We ran HSE06 hybrid DFT on Ca3Al2Te6 in R3 (biaxially strained by -3% in the (0001) plane, cell otherwise fixed) and found that its calculated smallest direct gap is 1.875 eV.

When C6H3Cl2NO2 in P21/m (external pressure of 2 GPa) is calculated with AM05, the calculated smallest direct gap is 2.138 eV.

We ran MGGAC on Al2WO6 in P-31m (-2.4% biaxial strain in the (0001) plane) and found that its calculated smallest direct gap is 3.567 eV.

When LaMoN3 in Ama2 (using the YMoN3 cell parameters) is calculated with DD-r2SCANH, the calculated smallest direct gap is 2.293 eV and the median energy of the optical transitions is 6.169 eV.

We ran mBEEF on CdHfO3 in Cmcm (using the CaHfO3 cell parameters) and found that its calculated smallest direct gap is 3.059 eV.

When ordered LiBa0.5Ca0.5P in P-3m1 is calculated with sX-LDA, the calculated smallest direct gap is 1.320 eV.

When ordered Sn0.5Ge0.5O2 in Cmmm (+1.5% isotropic strain within the (001) plane) is calculated with AM05, the calculated smallest direct gap is 0.205 eV.

When scheelite-type CaMoO4 in I41/a (+2% biaxial strain in the (110) plane) is calculated with DD-RSH-CAM, the calculated smallest direct gap is 6.471 eV. When unstrained CaMoO4 (tetragonal scheelite, I41/a) is measured, the band gap is 4.5 eV (single crystal, optical absorption).